Computed values

an estimate of Ce³⁺'s light (PBEsol ΔSCF and a learned potential's force constants) gives Li3SrCaPN4 [P2_1] a predicted Stokes shift ΔS of the Ce³⁺ activator of 0.49 eV and an estimated spectral width of each of the two luminescence bands of trivalent cerium at room temperature of 290 meV.
an estimate of Ce³⁺'s light (r2SCAN+U ΔSCF and a learned potential's force constants) predicts that scheelite strontium tungstate [I4_1/a] has a predicted Stokes shift ΔS of the Ce³⁺ activator of 0.27 eV and an estimated spectral width of each of the two luminescence bands of trivalent cerium at room temperature of 221 meV.
an estimate of Ce³⁺'s light (PBEsol ΔSCF and a learned potential's force constants) gives Ca2Lu2Si2O9 [P2_1/c] a predicted Stokes shift ΔS of the Ce³⁺ activator of 0.21 eV and an estimated spectral width of each of the two luminescence bands of trivalent cerium at room temperature of 191 meV.
an estimate of Ce³⁺'s light (r2SCAN+U ΔSCF and a learned potential's force constants) predicts that Rb2LiGdH6 [Fm-3m] has a predicted Stokes shift ΔS of the Ce³⁺ activator of 0.21 eV and an estimated spectral width of each of the two luminescence bands of trivalent cerium at room temperature of 282 meV.
an estimate of Ce³⁺'s light (r2SCAN+U ΔSCF and a learned potential's force constants) predicts that SrLu2Ga2OS6 [P312] (remark: in a strongly distorted host) has a predicted Stokes shift ΔS of the Ce³⁺ activator of 0.38 eV and an estimated spectral width of each of the two luminescence bands of trivalent cerium at room temperature of 243 meV.